Measured properties

formula & method & volume of the conventional unit cell [Å³] \\
\hline
AuTi3 (cP8, Pm-3n, Z = 2) & experiment & 132.7 \\
Rb8Ga5H15 (Fd-3, Z = 8, 298 K, diffraction) & experiment & 4710 \\
La2Si3O3N4 (P-421m, 24 atoms per cell) & experiment & 318.1 \\
Tb(OH)3 (P63/m, Z = 2) & experiment & 124.4 \\
BaMn2Sb2 (I4/mmm, Z = 2, powder, Guinier X-ray diffraction) & experiment & 281.1 \\
(NH4)2SnCl6 (K2PtCl6 type, Fm-3m, 68 atoms per cell) & experiment & 1012 \\
ThOTe (PbFCl type, P4/nmm, Z = 2, X-ray diffraction) & experiment & 128.3 \\
Cu2GeSe3 (Imm2, 12 atoms per cell, polycrystal, 295 K, powder X-ray diffraction) & experiment & 257.1 \\
MnRh (P4/mmm, Z = 1, diffraction) & experiment & 27.49 \\
BiBrO (P4/nmm, 6 atoms per cell, diffraction) & experiment & 123.9 \\
Sr(BeN)2 (I4/mcm, 20 atoms per cell, diffraction) & experiment & 238.6 \\
H7C3SN3O4 (P21/c, Z = 4, 130 K, diffraction) & experiment & 676.1 \\